r2SCAN+rVV10 run on PdSe2 (palladium diselenide) [P2_1/c, No. 14] finished: bulk modulus = 42 GPa
ωB97X run on half-Heusler HfPtGe [F-43m, No. 216] finished: computed band gap = 5.44 eV
r2SCAN+D4 run on perovskite NaOsO3 finished: spin moment of Os = 1.03 μB; vs measured: ordered moment = 1 μB (perovskite, for Os)
HSE06 run on Cs2PaU3O12 [R-3m, No. 166] finished: computed least direct gap = 1.83 eV
r2SCAN+D3(BJ) run on Ba5Ga5Sn [P-6m2] finished: volume = 30.5 Å³/atom
r2SCAN+rVV10 run on P4/mmm TiAlN2(001) [rock salt (100)] on F-43m ZnS(110) (remark: this method failed a lab check: work of separation) finished: work of separation = 0.91 J/m²
r²SCAN run on CaNpVO6 [C2/c, No. 15] finished: electron mass (along b) = 46 m_e
r²SCAN run on rocksalt tin monosulfide [Fm-3m, No. 225] finished: density = 5.10 g/cm³, energy above competing phases = 96 meV/atom, cohesive energy = 3.50 eV/atom, states at Fermi level = 0.01 per eV per atom; vs measured: SnS (Pnma): cohesive energy = 682 kJ/mol (heats of formation); SnS (herzenbergite, Pnma): density = 5.197 g/cm³ (calculated from cell, X-ray)
HSE06 run on Zr4AlAs(101) surface [P4/mcc, No. 124], 4.2 Å film finished: computed band gap = 0.00 eV
r²SCAN run on Ni4Au2Sn7 [C2/m, No. 12] finished: states at Fermi level with spin-orbit coupling = 0.34 per eV per atom
r2SCAN+rVV10 run on Li(110) on HfN(001) (rock salt structure) finished: work of separation = 1.76 J/m², work of adhesion (at most twice the metal's surface energy) = 1.10 J/m², contact angle = 0 degrees, spacing = 2.18 Å
HSE06 run on CuAu-I ordered In0.5Ga0.5As, Si_Ga-Si_Ga pair, an ordered alloy (remark: Si_Ga–Si_Ga(+2) can rearrange into a lower defect) finished: binding energy (positive if they attract) (Fermi level at the valence band's top) = -0.30 eV, binding energy (positive if they attract) (Fermi level at mid-gap) = -0.30 eV, binding energy (positive if they attract) (Fermi level at the conduction band's bottom) = -0.30 eV, binding energy (positive if they attract) (between neutral defects) = -0.30 eV